Simulation summary

hexagonal Ta4Co3 (P6/mmm) by r2SCAN => formation energy -0.1 eV atom⁻¹
cubic sodium bromate (P213) by r2SCAN => formation energy -0.6 eV atom⁻¹ [measured: formation enthalpy = -334.1 kJ/mol (298.15 K, National Bureau of Standards evaluation of thermochemical measurements)]
orthorhombic Pd5Al (Pnma) by r2SCAN => formation energy -0.5 eV atom⁻¹
tetragonal CsAg2P (I41/amd) by HSE06 (remark: doubtful: it includes the strain energy of another functional's geometry) => formation energy -0.2 eV atom⁻¹
AgPtAuO4 (P2/m) by r2SCAN => formation energy -0.4 eV atom⁻¹
monoclinic Rb3Cu2PuCl9 (C2/m) by r²SCAN+rVV10 => formation energy -1.9 eV atom⁻¹
Sr2Zn15In2 (R-3m) by r2SCAN => formation energy -0.2 eV atom⁻¹
PbAg2Se2 (I4/mmm) by HSE06 => formation energy -0.3 eV atom⁻¹